HSE06 predicts that a substitutional Mg impurity at the Al site in yttrium aluminum oxide Y₃AlO₆ in Cmc2₁ (remark: further charges may be stable) has a (0/-) CTL above the VBM of 0.75 eV and a (0/-) CTL below the CBM of 5.33 eV.
PET-OMat-S (machine-learned potential) predicts that intermetallic Rh₅Pt in P6̄2m (in the unit cell of Pd₅Pt) has a bulk modulus B of 158 GPa.
r2SCAN+rVV10 predicts that Pnma Ni2Si(001) on P63/mmc Mg(10-11) has a W_sep of 3.16 J/m2, a minimum interfacial distance of 2.52 Å and a work function difference (Ni₂Si minus Mg) of 0.836 eV.
HSE06 gives O vacancy in Sr2ZrO4 in Pbam (site 4g at 0.21 0.05 0) (remark: further charges may be stable) a (2+/+) CTL above the VBM of 3.21 eV, a (2+/+) CTL below the CBM of 1.90 eV, a (+/0) CTL above the VBM of 4.13 eV and a (+/0) CTL below the CBM of 0.98 eV.
HSE06 gives a substitutional O impurity in black P in Cmce a (0/-) CTL above the VBM of 0.08 eV.
r2SCAN+U gives PbVO3 in P4mm a computed VBM–CBM gap of 1.70 eV.
r2SCAN+U gives the rubidium mercury nickel fluoride Rb₃HgNi₂F₉ in P3̄m1 a mean Bader basin volume V_Bader of Rb of 22.9 Å^3, a mean Bader basin volume V_Bader of Hg of 16.9 Å^3, a mean Bader basin volume V_Bader of Ni of 8.8 Å^3 and a mean Bader basin volume V_Bader of F of 13.6 Å^3.
r²SCAN gives intermetallic MgTiAuZn in F4̄3m a shear elastic modulus of 43.8 GPa, an elastic modulus of 116 GPa, a Poisson's ratio of 0.33, a D_calc of 8.43 g/cm^3, a bulk modulus B of 112 GPa and a Ranganathan–Ostoja-Starzewski anisotropy index of 3.0.
r²SCAN gives phenacite-type Ge₃N₄ a lowest Γ-point phonon frequency excluding acoustic modes (imaginary reported as negative) of 114.5 cm^-1, an average lattice thermal conductivity at room temperature of 59.28 W/m·K, a κ_lat ⊥ c at room temperature of 37.34 W/m·K, a lattice contribution to the c-axis thermal conductivity at room temperature of 103.2 W/m·K and an isotopically pure lattice thermal conductivity κ_pure at room temperature, averaged over x, y and z of 69.07 W/m·K.
HSE06 gives Mg on Hf's site next to Sr on Hf's site in monoclinic HfO2 in P21/c (remark: Mg_Hf–Sr_Hf(-4) may not be converged) a binding energy of the complex (EF at midgap, > 0 is attractive) of -0.62 eV and a binding energy of the complex (EF at the CBM, > 0 is attractive) of -0.62 eV.
r²SCAN gives CrPd14Au in P4/mmm a DOS at the Fermi level (SOC included) of 1.45 per eV per atom.
r2SCAN+rVV10 gives sulvanite-type Cu₃TaTe₄(110) on a cubic CsCl(110) substrate a minimum interfacial distance of 2.24 Å.
r2SCAN with spin–orbit coupling predicts that MnFeCoSi in F-43m has an orbital magnetic moment of manganese with spins along the a axis of 0.011 μ_B, an orbital magnetic moment of iron with spins along the a axis of -0.015 μ_B and an orbital magnetic moment of cobalt with spins along the a axis of 0.015 μ_B.
r²SCAN predicts that the lanthanum platinum gold arsenide La₂Pt₃AuAs₄ in P4̄m2 has an intraband plasma frequency of 3.52 eV, a root mean square (RMS) electron velocity on the Fermi surface of 5.59 ×10⁵ m/s, a bulk resistivity × electron mean free path of 23.8 ×10⁻¹⁶ Ω m², a lowest plasma frequency ωp of 2.25 eV, a largest principal plasma frequency of 4.00 eV and a ρλ along the most favorable axis of 18.8 ×10⁻¹⁶ Ω m².
r2SCAN+rVV10 with HSE06 band edges predicts that a substitutional In impurity at the Cd site in chalcopyrite CdSnP₂ in I4̄2d (in the growth regime where the defect forms most readily) (remark: further charges may be stable) has a formation energy ΔEf with the Fermi level at the center of the bandgap of -0.04 eV.
r²SCAN gives intermetallic CaPt₄Tl in F4̄3m a computed VBM–CBM gap of 0.00 eV.
r²SCAN predicts that the hafnium carbide Hf₃C₂ in R3̄m has an intraband plasma frequency of 3.62 eV, a root mean square (RMS) electron velocity on the Fermi surface of 3.98 ×10⁵ m/s, a bulk resistivity × electron mean free path of 16.5 ×10⁻¹⁶ Ω m², a lowest plasma frequency ωp of 3.09 eV, a largest principal plasma frequency of 3.85 eV and a ρλ along the most favorable axis of 14.5 ×10⁻¹⁶ Ω m².
r²SCAN gives intermetallic RbIn₄ in I4/mmm a shear elastic modulus of 14.8 GPa, an elastic modulus of 38.2 GPa, a Poisson's ratio of 0.29, a D_calc of 5.84 g/cm^3, a bulk modulus B of 30.4 GPa and a Ranganathan–Ostoja-Starzewski anisotropy index of 0.11.
mBEEF gives the sodium rhodium chloride NaRhCl₆ in R3̄ (remark: doubtful: it includes the strain energy of another functional's geometry) an E_f of -0.80 eV atom⁻¹.
PBEsol gives Ag3AuO2 in R-3m a lowest Γ-point phonon frequency excluding acoustic modes (imaginary reported as negative) of 35.42 cm^-1.
r²SCAN gives La₂Ag₂GeSi in P6̄m2 a Fermi-level DOS projected onto La 5d orbitals (per eV per La atom) of 0.25, a Fermi-level DOS projected onto La 4f orbitals (per eV per La atom) of 0.019, a Fermi-level DOS projected onto Ag 4d orbitals (per eV per Ag atom) of 0.029, a Fermi-level DOS projected onto Ge 4s orbitals (per eV per Ge atom) of 0.003, a Fermi-level DOS projected onto Ge 4p orbitals (per eV per Ge atom) of 0.066 and a Fermi-level DOS projected onto Si 3p orbitals (per eV per Si atom) of 0.063.
r2SCAN+rVV10 gives AgP15 in P-1 an elastic stiffness constant C44 of 25.3 GPa, an elastic stiffness constant C55 of 16.4 GPa, an elastic stiffness constant C66 of 38.3 GPa, an elastic stiffness constant C14 of -2.1 GPa, an elastic stiffness constant C15 of -9.1 GPa and an elastic stiffness constant C16 of 15.6 GPa.
r2SCAN+rVV10 predicts that the thallium osmium bromide Tl₃OsBr₇ in P1 has a nearest-neighbour bond length d(Os–Br) of 2.43 Å and a nearest-neighbour bond length d(Tl–Br) of 3.17 Å.
r2SCAN with HSE06 band edges gives W on Ga's site in ZnInGaO4 in R3m (remark: further charges may be stable) a dFC (hole capture, initial charge state +2) of 0.95 eV, an average phonon energy ⟨ħω⟩ for hole trapping at a defect of charge +2 of 80 meV, a lower limit of the Huang-Rhys parameter for hole capture at q = +2 of 11.9 and a classical barrier ΔEb for non-radiative hole capture in the +2 charge state of 0.38 eV.
r²SCAN predicts that the manganese nickel germanide MnNi₄Ge in C2/m has a magnetic moment of 0.00 Bohr magnetons per atom.
r²SCAN predicts that intermetallic Pd₄Pt₂Cu₃ in C2/m has an ε2^inter(0.5 eV) of 98, an ε2^inter(0.75 eV) of 61, an ε2^inter(1 eV) of 42, an ε2^inter(1.25 eV) of 35, an ε2^inter(1.5 eV) of 28 and an ε2^inter(2 eV) of 19.
HSE06 predicts that Ni on Cu's site in Cu2InAlTe4 in I-42m has a (+/0) CTL above the VBM of 0.06 eV and a (+/0) CTL below the CBM of 1.13 eV.
r2SCAN+U gives SrVSi2O6 in C2/c a magnitude of the V quadrupole coupling constant of 0.961 MHz, a frequency of the uppermost V NQR line of 0.205 MHz, an EFG tensor eigenvalue Vzz for Si of -4.79 ×10²¹ V/m² and an asymmetry parameter of the electric field gradient at Si of 0.48.
In the lab, Ag2F5 (P-1) shows a volume of 13.96 Å³/atom (diffraction). r²SCAN predicts that the silver fluoride Ag₂F₅ in C2/m has a V/N of 14.2 Å³ per atom.
r²SCAN predicts that the yttrium carbide Y₂C in Fd3̄m has a mean atoms-in-molecules (AIM) charge on Y of 1.38 e and a mean atoms-in-molecules (AIM) charge on C of -2.44 e.
r2SCAN+rVV10 predicts that Pr2Bi in I4/mmm has a mean Bader basin volume V_Bader of Pr of 27.2 Å^3 and a mean Bader basin volume V_Bader of Bi of 43.3 Å^3.
r²SCAN gives the O–Mg complex (O_N–Mg_Al) in wurtzite AlN in P6₃mc (remark: at or just beyond a band edge in HSE06) a (0/2-) CTL above the VBM of 5.32 eV.